Calculations on monoclinic C8H12Br4CuN6 (P21/c) with r²SCAN+rVV10 yield an electrons per atom (filled shells, Cu 3d) of 9.4, a band centre from the valence band top (filled shells, Cu 3d) of -1.90 eV, an electrons per atom (filled shells, C 2p) of 2.3, a band centre from the valence band top (filled shells, C 2p) of -6.17 eV, an electrons per atom (filled shells, N 2p) of 3.4 and a band centre from the valence band top (filled shells, N 2p) of -5.77 eV.
With r²SCAN shifted to the HSE06 gap, we obtain for trigonal SrNpTiO6 (P-31c) an onset of direct absorption at 1 per μm of 3.96 eV, a calculated onset above band gap of 0.34 eV, an onset of direct absorption at 10 per μm of 4.89 eV, a direct absorption at 589 nm of 0.00 per μm and an efficiency of an ideal solar cell 0.5 μm thick by direct absorption of 0.1 %.
Calculations on tetragonal Pd7PbAs2 (I4/mmm) with PET-OMat-S (machine-learned potential) yield a volume of 17.3 Å³ per atom.
With r2SCAN, we obtain for Al(001) contact on Ge(001) with interfacial Ge replaced by Sb (1.55×10¹⁴/cm²) (remark: an idealized interface; this method failed its lab check) an electron barrier of 0.14 eV and a hole barrier of 0.21 eV.
With r²SCAN with HSE06 band edges, we obtain for interstitial H in AlVO4 (P-1) an emission width at 300 K (hole capture at charge 0) of 0.73 eV.
With PBEsol, we obtain for TiV3CN3 (Pm-3m) a volume of 8.7 Å³ per atom.
Calculations on zinc blende BeS (F-43m) with QSGW yield a calculated band gap of 5.00 eV. Experiment gives it a band gap of 5.5 eV.
Calculations on tetragonal Hf3ZrO8 (P-4m2) (-3% biaxial (110) strain at constant perpendicular cell length) with PBEsol yield a lowest optical phonon at the zone centre (negative if imaginary) of 64.44 cm⁻¹, a mean electronic relative permittivity of 5.326 and a long-wavelength refractive index (mean over directions) of 2.308.
With r²SCAN with HSE06 band edges, we obtain for N_{O} in triclinic Ba3(VO)2(PO4)4 (P-1) (crystallographic site 2i, (x, y, z) = (0.05, 0.48, 0.13)) a transition level above valence band (0/-1) of 2.07 eV and a transition level below conduction band (0/-1) of 1.15 eV.
Calculations on rhombohedral Zn3Cr3O8 (R-3m) with r²SCAN+U yield a calculated band gap of 0.00 eV.
With r2SCAN, we obtain for Ba2Sm2Mn4O11 (P2) (remark: 4f moments left out) a largest atomic moment of 3.33 μB, a magnetisation of 0.78 T, a size of the spin polarisation at Fermi level of 100 % and a lead of parallel spins over the best other order of 5 meV per magnetic atom.
Calculations on stannite Cu2HgSiTe4 with GW (G0W0 from r²SCAN) yield a calculated band gap of 0.66 eV.
With PET-OMat-S (machine-learned potential), we obtain for trigonal Ta2W2MoN5 (P3m1) (+0.8% [0001] uniaxial strain) an energy relative to the unstrained cell of 0.983 meV/atom and a uniaxial stress, positive in tension of 3.520 GPa.
Calculations on Cs2AgAsSe4 (P-1) with r²SCAN+rVV10 yield a field gradient Vzz (Ag) of 7.34 ×10²¹ V/m², a field gradient's asymmetry (Ag) of 0.63, a field gradient Vzz (As) of -1.60 ×10²¹ V/m², a field gradient's asymmetry (As) of 0.88, a quadrupole coupling size (As) of 12.0 MHz and a highest NQR line (As) of 6.73 MHz.
With r2SCAN, we obtain for monoclinic Ca4PdIn (C2/c) a resistivity times mean free path along worst axis of 33.4 ×10⁻¹⁶ Ω m².
Calculations on trigonal Hg2NbF6 (P-31m) with r²SCAN+rVV10 yield a unscreened plasma energy of free electrons of 3.09 eV, a least unscreened plasma energy over polarisations of 0.10 eV, a lowest plasmon of 1.73 eV, an interband onset of 2.72 eV, a width of clear window above plasmon of 0.99 eV and a sunlight absorbed by an opaque piece of 65 %.
With HSE06, we obtain for V_{O}-Al_{Ga} in β-Ga2O3 a net spin moment (charge 0) of 0 μB.
With r2SCAN, we obtain for monoclinic Pb2O(SO4) (C2/m) a density of 6.95 g/cm³, an energy above competing phases of -13 meV/atom and a cohesive energy of 4.34 eV/atom. As measured, Pb2O(SO4) (C2/m) has a density of 6.923 g/cm³ (lanarkite, artificial material).
With r2SCAN, we obtain for the (001) surface of FeSbTe (P21/c) (ending in SbTe over 2 Fe) a moment within spheres of topmost atoms (Fe) of 2.49 μB.
With PBEsol, we obtain for Y_{Ba} (11-fold site) in monoclinic Ba2InTe4 (P21/m) (1-in-8 replacement) (remark: doubtful) a density of states within about 0.4 eV of the Fermi level of 0.133 states/eV per atom.
With r2SCAN, we obtain for orthorhombic MgIrSi2 (Cmcm) a colour CIELAB (L*) of 70, a colour CIELAB (a*) of 2, a colour CIELAB (b*) of -7 and a colour CIELAB (C*) of 7.
Calculations on Ag2HgI4 (P-42m) with PET-OMAD-S (machine-learned potential) yield a volume of 36.5 Å³ per atom. In the lab, it shows a volume of 36.41 Å³/atom (diffraction).
With PET-OMat-S (machine-learned potential), we obtain for monoclinic RuCo2Pt4Ni (P2/m) a shear modulus (Hill average) of 104.3 GPa, a Young's modulus (Hill average) of 265.8 GPa, a Poisson's ratio (Hill average) of 0.274, a longitudinal speed of sound in a polycrystal of 4.583 km/s, a transverse speed of sound in a polycrystal of 2.557 km/s and an elastic Debye temperature of 353.7 K.
Calculations on TiAlN2(001) (P4/mmm) [rock salt (100)] with a W2B(211) (I4/mcm) overlayer with r²SCAN+rVV10 yield a work of separation of 3.28 J/m², a shortest distance across of 2.16 Å and a contact potential of 3.21 eV.